Bi2ZnO5 in Pbca by HSE06 hybrid DFT -> computed band gap 1.4 eV
BaAl2O(BO3)2 in R32 by HSE06 hybrid DFT -> computed band gap 6.4 eV [lab value: optical gap = 6.19 eV]
Li2SrP2 in I4/mmm by an optimally tuned hybrid with spin-orbit coupling -> computed band gap 0.7 eV
SrNiSO6 in P312 by revTPSS -> computed band gap 1.4 eV
K2ErIO6 in R-3m by HSE06 hybrid DFT (remark: 4f levels left out) -> computed band gap 4.0 eV
SrPd3O6 in Cmmm by HSE06 hybrid DFT -> computed band gap 1.1 eV
silver orthophosphate (Ag3PO4) in R3c by r2SCAN meta-GGA -> computed band gap 0.9 eV
In3SiF7 in Cm by HSE06 hybrid DFT -> computed band gap 2.6 eV
cubic perovskite silver tantalate by r2SCAN meta-GGA -> computed band gap 2.3 eV
AlBiO3 in C2/m, +2% biaxial strain in the (001) plane by GW (G0W0@r²SCAN) -> computed band gap 4.2 eV
MoPt6Ag in P4/mmm by r2SCAN meta-GGA -> computed band gap 0.0 eV
Y2Ni3Ga in P63/mmc by r2SCAN meta-GGA -> computed band gap 0.0 eV
LiLaPd2Ge2 in P-3m1 by HSE06 hybrid DFT -> computed band gap 0.0 eV
Sr2AuAs in Fm-3m by HSE06 hybrid DFT -> computed band gap 0.8 eV
BaIr4In2Sn4 in I-42m by HSE06 hybrid DFT -> computed band gap 0.4 eV
Ag2Al2TeSe3 in C2 by DSH -> computed band gap 2.6 eV
AgPAsN in P1 by HSE06 hybrid DFT (remark: doubtful: the cells may differ in a second way, such as a distortion that only some of them made, so their differences needn't come from the stated change) -> computed band gap 0.5 eV
Ag2CdSiSeS3 in Cm by DD-r²SCANH with spin-orbit coupling -> computed band gap 2.2 eV
Sc3IrPd2Sn3 in P-62m by HSE06 hybrid DFT -> computed band gap 0.0 eV
CaPbZnCl6 in P-31c by r²SCAN+rVV10 -> computed band gap 4.1 eV
VAu in P4/mmm by vdW-DF-cx -> computed band gap 0.0 eV
KSrGeO3F in P-6m2 by GW (G0W0@PBE) -> computed band gap 5.2 eV
AgIr2Te4 in P-3m1 by r²SCAN+rVV10 -> computed band gap 0.0 eV
RbPbP in P63mc by HSE06 hybrid DFT -> computed band gap 0.8 eV
HgV2Te4 in C2/m by HSE06 hybrid DFT -> computed band gap 0.0 eV
niobium disulphide (NbS2) in P63mc by HSE06 hybrid DFT -> computed band gap 0.0 eV [lab value: NbS2 (phase not stated): band gap = 0 eV (a metal, no gap)]
Li2MgCdBi2 in P-4m2 by r²SCAN+rVV10 -> computed band gap 0.2 eV
Zn2SSe in P3m1, uniaxially strained by +2.25% along [0001], zero transverse strain by DFT (PBEsol) -> computed band gap 1.3 eV
NiV2Se5 in Cmcm by HSE06 hybrid DFT -> computed band gap 0.0 eV
Al3Te2 in R-3m by HSE03 -> computed band gap 0.0 eV
ZrTe0.75Se2.25 in P21/m, random alloy by HSE06 hybrid DFT -> computed band gap 0.7 eV
Rb2K2ZnCdPbSn in Cm, (2,2) superlattice by GW (G0W0@r²SCAN) -> computed band gap 0.8 eV